Experimental results

- ZnPH6C6N2O4 (P21/c, 80 atoms per cell, 100 K, diffraction): unit-cell volume (lab-measured) 800 Å³
- PdSb (P63/mmc, 4 atoms per cell, powder XRD): unit-cell volume (lab-measured) 80 Å³
- Sb2S2O (P-1, Z = 4, diffraction): unit-cell volume (lab-measured) 440 Å³
- HfSe2 (P-3m1, 3 atoms per cell, powder X-ray diffraction): unit-cell volume (lab-measured) 75 Å³
- Mn3GaC (Pm-3m, Z = 1, polycrystal, X-ray diffraction): unit-cell volume (lab-measured) 59 Å³
- NdAlO3 (R-3c, hexagonal axes, Z = 6): unit-cell volume (lab-measured) 317 Å³
- SiO2 (β-quartz, P6222, Z = 3): unit-cell volume (lab-measured) 119 Å³
- Bi2WO6 (Pca21, Z = 4, 296 K, diffraction): unit-cell volume (lab-measured) 487 Å³
- CaRbFe4As4 (P4/mmm, 10 atoms per cell): unit-cell volume (lab-measured) 197 Å³
- LiC12 (P6/mmm, 13 atoms per cell): unit-cell volume (lab-measured) 112 Å³
- BaMgF4 (orthorhombic BaZnF4 type, Cmc21, Z = 4, single crystal, Cmc21 setting, single-crystal diffraction data from literature): unit-cell volume (lab-measured) 349 Å³
- FeSb2S4 (Pnma, 28 atoms per cell, diffraction): unit-cell volume (lab-measured) 610 Å³
- MnO (cubic, Fm-3m, 8 atoms per cell): unit-cell volume (lab-measured) 87 Å³
- Cs2PdCl4 (Cmcm, 28 atoms per cell, diffraction): unit-cell volume (lab-measured) 1030 Å³
- MgO (fcc, Fm-3m, Z = 4, 298 K): unit-cell volume (lab-measured) 75 Å³
- CaCu5 (CaCu5 type, P6/mmm, Z = 1): unit-cell volume (lab-measured) 92 Å³
- H10AuC6Cl (P41, Z = 4, 100 K, diffraction): unit-cell volume (lab-measured) 791 Å³
- Ce3MnBi5 (P63/mcm, 18 atoms per cell, 193 K, X-ray diffraction): unit-cell volume (lab-measured) 517 Å³
- YbAgGe (ZrNiAl type, P-62m, Z = 3, 298 K): unit-cell volume (lab-measured) 178 Å³
- CsYSe2O6 (Pa-3, 40 atoms per cell, 298 K, diffraction): unit-cell volume (lab-measured) 684 Å³
- MoB2 (AlB2 type, P6/mmm, 3 atoms per cell): unit-cell volume (lab-measured) 24 Å³
- Cd2AsO4F (C2/c, 64 atoms per cell, diffraction): unit-cell volume (lab-measured) 896 Å³
- AgGaSe2 (I-42d, Z = 4, experiment): unit-cell volume (lab-measured) 387 Å³
- Cs2NaAl3F12 (R-3m, hexagonal axes, 54 atoms per cell, diffraction): unit-cell volume (lab-measured) 780 Å³
- KNbO3 (cubic perovskite, Pm-3m, 5 atoms per cell, 783 K): unit-cell volume (lab-measured) 65 Å³
- Nb4B3C2 (Cmcm, Z = 4, diffraction): unit-cell volume (lab-measured) 380 Å³
- K2TeSe2 (orthorhombic K2S3 type, Cmc21, Z = 4, single crystal, 100 K, single-crystal X-ray diffraction): unit-cell volume (lab-measured) 637 Å³
- Y5(GeSb)2 (Cmce, Z = 4): unit-cell volume (lab-measured) 926 Å³
- Cu12As4S13 (tennantite, tetrahedrite type, I-43m, Z = 2): unit-cell volume (lab-measured) 1060 Å³
- TbPtIn (hexagonal ZrNiAl type (ordered Fe2P), P-62m, 9 atoms per cell, 300 K, powder X-ray diffraction): unit-cell volume (lab-measured) 192 Å³
- V8C7 (P4332, 60 atoms per cell): unit-cell volume (lab-measured) 580 Å³
- Cr4As3 (Cm, Z = 4, diffraction): unit-cell volume (lab-measured) 424 Å³